When monoclinic Al2Ti5 in C2/m (under 6 GPa) is calculated with HISS, the computed band gap is 0.00 eV.

We ran HISS on monoclinic Au8Pd3 in C2/m and found that its computed band gap is 0.00 eV.

When CsYCdBr6 in P312 is calculated with DFT-HSE06, the computed band gap is 4.66 eV.

We ran DFT-HSE06 on tetragonal Cd3Mg2Se5 in I-4m2 and found that its computed band gap is 2.20 eV.

When tetragonal SbSeTh in P4/nmm is calculated with r²SCAN+rVV10, the computed band gap is 0.00 eV.

We ran DFT-HSE06 on trigonal HfNb4Se7Te3 in P3m1 and found that its computed band gap is 0.00 eV.

When trigonal CdO3Sr2(10-10) in P-3m1 (thickness t = 9.2 Å) is calculated with DFT-HSE06, the computed band gap is 2.69 eV.

We ran TPSSh on tetragonal As2AuIn3S2 in P-4m2 (keeping the AgIn3As2S2 lattice) (remark: doubtful: the run may have ended in a false, metastable or unconverged electronic or spin state) and found that its computed band gap is 0.29 eV.

We ran r²SCAN0 on orthorhombic AgF7Ir in Pnma and found that its computed band gap is 3.10 eV.

We ran BEEF-vdW on monoclinic NbTe4W in Cm and found that its computed band gap is 0.00 eV.

We ran DFT-HSE06 on rhombohedral Cl12ZnZr6 in R-3 and found that its computed band gap is 1.20 eV.

We ran DFT-HSE06 on SnTe in P63/mmc (started as NiAs type) and found that its computed band gap is 0.00 eV. In experiments on SnTe (rock salt, Fm-3m), the band gap is 0.18 eV.

When monoclinic MnMo2O8Zn in P2 ((1,1) superlattice) is calculated with DFT-HSE06, the computed band gap is 1.88 eV.

When AgAsO3 in R-3 is calculated with DFT-HSE06, the computed band gap is 2.21 eV.

We ran DFT-HSE06 on C14H12O8S in P-1 and found that its computed band gap is 4.25 eV.

When tetragonal Cs3F6Mn in I4/mmm is calculated with DFT-HSE06, the computed band gap is 3.47 eV.